Computed values

1. CaMgNi4 (F-43m): DFT (r2SCAN) (remark: metallic, and in good metals electrons carry most of the heat) Pugh's ductility index (B/G) 2.09, P-wave velocity V_P 5.68 km/s, transverse sound velocity 3.07 km/s, average sound velocity 3.43 km/s, characteristic Debye temperature Θ 424 K, lower limit of lattice thermal conductivity 1.1 W/(m K)
2. monocalcium gallate (No. 33), N replacing O (N(O)), site at 0.09 0.13 0.52, multiplicity 4, Wyckoff letter a: r²SCAN with HSE06 band edges number of unpaired electrons (q = +3) 2, number of unpaired electrons (q = +2) 1, number of unpaired electrons (q = +1) 0.00, number of unpaired electrons (q = 0) 1, number of unpaired electrons (q = -1) 0.00
3. NiSO4·H2O (C2/c): vdW-DF3-opt2, Reuss's bound, as under hydrostatic pressure bulk elastic modulus 67 GPa [observed: bulk modulus = 60 GPa (monoclinic kieserite type (alpha), high-pressure crystallography)]
4. C₁₄H₁₂CoN₈ (No. 2): r²SCAN+rVV10 number of electrons in occupied 3d states per Co atom 7.3, occupied Co 3d band centre relative to the VBM -2.07 eV, number of electrons in occupied 2p states per C atom 2.7, occupied C 2p band centre relative to the VBM -5.79 eV, number of electrons in occupied 2p states per N atom 3.3, occupied N 2p band centre relative to the VBM -5.29 eV
5. Ti₂Se₃ (No. 167), -0.5% biaxial strain parallel to (0001): DFT (r2SCAN) electronic DOS in a window of about ±0.2 eV centered on the Fermi energy 0.634 states/eV per atom, ΔE vs. the undeformed cell 0.487 meV atom⁻¹, average in-plane normal stress (+ tensile, − compressive) -0.534 GPa
6. BaCuF6 (R-3m): DFT (r2SCAN) D_calc 4.73 g/cm3
7. BiGaO₃ (No. 8), at 6 GPa: DFT (r2SCAN) frequency of the lowest Γ-point optical mode (negative values denote imaginary frequencies) 67.63 cm^-1, average ε_∞ 5.305, direction-averaged n(0) 2.303
8. C₈H₂₀F₄O₄Te (No. 4): r²SCAN+rVV10 hole effective mass along b 7.7 m_0, hole effective mass at 7° from the a* axis 16 m_0, hole effective mass at 7° from the c axis 40 m_0
9. ordered ZnS₀.₇₅Se₀.₂₅ (No. 38): hybrid DFT (HSE06) calculated smallest direct gap 2.833 eV
10. double perovskite NiMnIn₂O₆: r²SCAN+U E_form -1.75 eV per atom
11. Mg3PdIn3 (P63/mmc): DFT (r2SCAN) number of electrons in occupied 4d states per Pd atom 9.5, Pd 4d-band center vs. E_F (occupied states) -3.70 eV, number of electrons in occupied 5s states per In atom 1.3, In 5s-band center vs. E_F (occupied states) -5.41 eV, number of electrons in occupied 5p states per In atom 2.4, In 5p-band center vs. E_F (occupied states) -3.06 eV
12. BaTm2CuO5 (Pnma): PBE+D3 (remark: 4f moments left out) spin moment of copper 0.54 Bohr magnetons
13. Ru₄Pt (No. 194): DFT (r2SCAN) mean atomic volume 13.9 Å3/atom
14. Ti₃Co₂In₃ (No. 189): r²SCAN + SOC orbital magnetic moment of cobalt with spins along c 0.049 Bohr magnetons, local orbital moment on Co for spin quantisation along the a axis 0.049 Bohr magnetons
15. Sr₄As₂HBr (No. 166): PET-OMAD-S+D3(BJ) (machine-learned potential) bulk elastic modulus 31 GPa
16. Cs2CoS2F (P-3m1), +0.75% uniaxial strain along [0001]: hybrid DFT (HSE06) mean atomic volume 22.2 Å3/atom